We ran r²SCAN on Ga3SiCN3 (space group No. 6) and found that its lattice thermal conductivity in its best direction at 300 K by the Boltzmann equation in r2SCAN is 152.75 W/(m K).

When CaAl2O4 (space group No. 4) (temperature: 300) is calculated with r²SCAN, the lattice thermal conductivity in its best direction at 300 K by the Boltzmann equation in r2SCAN is 3.01 W/(m K), the mean lattice thermal conductivity with one isotope of each element at 300 K by the Boltzmann equation in r2SCAN is 2.70 W/(m K), the share of the heat-carrying phonons' scattering that is by four-phonon collisions at 300 K by the Boltzmann equation in r2SCAN is 11.0 %, the free path beyond which half of the heat is carried at 300 K by the Boltzmann equation in r2SCAN is 18.8 nm, the lattice thermal conductivity along a at 300 K by the Boltzmann equation in r2SCAN is 2.76 W/(m K) and the lattice thermal conductivity along b at 300 K by the Boltzmann equation in r2SCAN is 2.47 W/(m K).

We ran r²SCAN on TlAg2RhO4 (space group No. 162) (temperature: 300, grain: 50) and found that its lattice thermal conductivity in its best direction at 300 K by the Boltzmann equation in r2SCAN is 6.03 W/(m K), its mean lattice thermal conductivity with one isotope of each element at 300 K by the Boltzmann equation in r2SCAN is 5.45 W/(m K), its share of the heat-carrying phonons' scattering that is by four-phonon collisions at 300 K by the Boltzmann equation in r2SCAN is 22.6 %, its free path beyond which half of the heat is carried at 300 K by the Boltzmann equation in r2SCAN is 40.9 nm, its lattice thermal conductivity along a at 300 K by the Boltzmann equation in r2SCAN is 6.03 W/(m K) and its lattice thermal conductivity along b at 300 K by the Boltzmann equation in r2SCAN is 6.03 W/(m K).

When Cd2GeSiP4 (space group No. 82) (temperature: 300) is calculated with r2SCAN+rVV10, the lattice thermal conductivity in its best direction at 300 K by the Boltzmann equation in r2SCAN is 13.30 W/(m K), the mean lattice thermal conductivity with one isotope of each element at 300 K by the Boltzmann equation in r2SCAN is 13.21 W/(m K), the share of the heat-carrying phonons' scattering that is by four-phonon collisions at 300 K by the Boltzmann equation in r2SCAN is 11.5 %, the free path beyond which half of the heat is carried at 300 K by the Boltzmann equation in r2SCAN is 475.8 nm, the lattice thermal conductivity along a at 300 K by the Boltzmann equation in r2SCAN is 13.30 W/(m K) and the lattice thermal conductivity along b at 300 K by the Boltzmann equation in r2SCAN is 13.30 W/(m K).

When ScSbPo3 (space group No. 160) (temperature: 300) is calculated with r2SCAN+rVV10, the lattice thermal conductivity in its best direction at 300 K by the Boltzmann equation in r2SCAN is 2.78 W/(m K), the mean lattice thermal conductivity with one isotope of each element at 300 K by the Boltzmann equation in r2SCAN is 2.21 W/(m K), the share of the heat-carrying phonons' scattering that is by four-phonon collisions at 300 K by the Boltzmann equation in r2SCAN is 11.0 %, the free path beyond which half of the heat is carried at 300 K by the Boltzmann equation in r2SCAN is 21.1 nm, the lattice thermal conductivity along a at 300 K by the Boltzmann equation in r2SCAN is 2.78 W/(m K) and the lattice thermal conductivity along b at 300 K by the Boltzmann equation in r2SCAN is 2.78 W/(m K).

When ordered MgTe0.75Se0.25 (space group No. 115) is calculated with r²SCAN, the lattice thermal conductivity in its best direction at 300 K by the Boltzmann equation in r2SCAN is 12.47 W/(m K).

We ran r²SCAN on Na2HgGeO4 (space group No. 82) and found that its lattice thermal conductivity in its best direction at 300 K by the Boltzmann equation in r2SCAN is 1.80 W/(m K).

When Ca2AsI (space group No. 166) is calculated with r2SCAN+rVV10, the lattice thermal conductivity in its best direction at 300 K by the Boltzmann equation in r2SCAN is 2.88 W/(m K) and the rise in the lattice thermal conductivity in r2SCAN with dispersion forces at 300 K with one isotope of each element is 0.44 %.

We ran r²SCAN on low-temperature monoclinic BaBiO3 (space group No. 14) (temperature: 300) and found that its lattice thermal conductivity in its best direction at 300 K by the Boltzmann equation in r2SCAN is 1.22 W/(m K), its mean lattice thermal conductivity with one isotope of each element at 300 K by the Boltzmann equation in r2SCAN is 1.12 W/(m K), its share of the heat-carrying phonons' scattering that is by four-phonon collisions at 300 K by the Boltzmann equation in r2SCAN is 20.6 %, its free path beyond which half of the heat is carried at 300 K by the Boltzmann equation in r2SCAN is 1.0 nm, its lattice thermal conductivity along a at 300 K by the Boltzmann equation in r2SCAN is 1.22 W/(m K) and its lattice thermal conductivity along b at 300 K by the Boltzmann equation in r2SCAN is 1.13 W/(m K). When BaBiO3 (C2/m) is measured, the thermal conductivity is 1.6 W/(m K) (295 K).

When chalcopyrite ZnSiAs2 is calculated with r2SCAN+rVV10, the lattice thermal conductivity in its best direction at 300 K by the Boltzmann equation in r2SCAN is 23.54 W/(m K).

When stannite Cu2ZnSiTe4 (space group I-42m) (temperature: 300) is calculated with r²SCAN, the lattice thermal conductivity in its best direction at 300 K by the Boltzmann equation in r2SCAN is 9.24 W/(m K), the mean lattice thermal conductivity with one isotope of each element at 300 K by the Boltzmann equation in r2SCAN is 8.83 W/(m K), the share of the heat-carrying phonons' scattering that is by four-phonon collisions at 300 K by the Boltzmann equation in r2SCAN is 15.3 %, the free path beyond which half of the heat is carried at 300 K by the Boltzmann equation in r2SCAN is 140.3 nm, the lattice thermal conductivity along a at 300 K by the Boltzmann equation in r2SCAN is 9.24 W/(m K) and the lattice thermal conductivity along b at 300 K by the Boltzmann equation in r2SCAN is 9.24 W/(m K).

When ScSb3Te6 (space group No. 12) (temperature: 300) is calculated with r2SCAN+rVV10, the lattice thermal conductivity in its best direction at 300 K by the Boltzmann equation in r2SCAN is 1.78 W/(m K), the mean lattice thermal conductivity with one isotope of each element at 300 K by the Boltzmann equation in r2SCAN is 1.35 W/(m K), the share of the heat-carrying phonons' scattering that is by four-phonon collisions at 300 K by the Boltzmann equation in r2SCAN is 5.9 %, the free path beyond which half of the heat is carried at 300 K by the Boltzmann equation in r2SCAN is 43.6 nm, the lattice thermal conductivity along a at 300 K by the Boltzmann equation in r2SCAN is 1.78 W/(m K) and the lattice thermal conductivity along b at 300 K by the Boltzmann equation in r2SCAN is 1.64 W/(m K).

We ran r²SCAN on HfNiPtBe3 (space group No. 198) (temperature: 300) and found that its lattice thermal conductivity in its best direction at 300 K by the Boltzmann equation in r2SCAN is 10.22 W/(m K), its mean lattice thermal conductivity with one isotope of each element at 300 K by the Boltzmann equation in r2SCAN is 10.30 W/(m K), its share of the heat-carrying phonons' scattering that is by four-phonon collisions at 300 K by the Boltzmann equation in r2SCAN is 4.4 %, its free path beyond which half of the heat is carried at 300 K by the Boltzmann equation in r2SCAN is 83.3 nm, its lattice thermal conductivity along a at 300 K by the Boltzmann equation in r2SCAN is 10.22 W/(m K) and its lattice thermal conductivity along b at 300 K by the Boltzmann equation in r2SCAN is 10.22 W/(m K).

When MgSn2O5 (space group Cmcm) is calculated with r²SCAN, the lattice thermal conductivity in its best direction at 300 K by the Boltzmann equation in r2SCAN is 11.99 W/(m K).

When Cd3Te2Se (space group No. 44) (temperature: 300) is calculated with r2SCAN+rVV10, the lattice thermal conductivity in its best direction at 300 K by the Boltzmann equation in r2SCAN is 4.10 W/(m K), the mean lattice thermal conductivity with one isotope of each element at 300 K by the Boltzmann equation in r2SCAN is 3.94 W/(m K), the share of the heat-carrying phonons' scattering that is by four-phonon collisions at 300 K by the Boltzmann equation in r2SCAN is 29.1 %, the free path beyond which half of the heat is carried at 300 K by the Boltzmann equation in r2SCAN is 172.7 nm, the lattice thermal conductivity along a at 300 K by the Boltzmann equation in r2SCAN is 4.10 W/(m K) and the lattice thermal conductivity along b at 300 K by the Boltzmann equation in r2SCAN is 3.65 W/(m K).

When HfMoC2 (space group No. 194) (temperature: 300, grain: 20) is calculated with r²SCAN (remark: without scattering by electrons; metallic, and in good metals electrons carry most of the heat; the lattice part leaves out scattering by electrons, so may be too high), the lattice thermal conductivity in its best direction at 300 K by the Boltzmann equation in r2SCAN is 83.03 W/(m K), the mean lattice thermal conductivity with one isotope of each element at 300 K by the Boltzmann equation in r2SCAN is 101.41 W/(m K), the lattice thermal conductivity along a at 300 K by the Boltzmann equation in r2SCAN is 83.03 W/(m K), the lattice thermal conductivity along b at 300 K by the Boltzmann equation in r2SCAN is 83.03 W/(m K) and the lattice thermal conductivity along c at 300 K by the Boltzmann equation in r2SCAN is 34.57 W/(m K).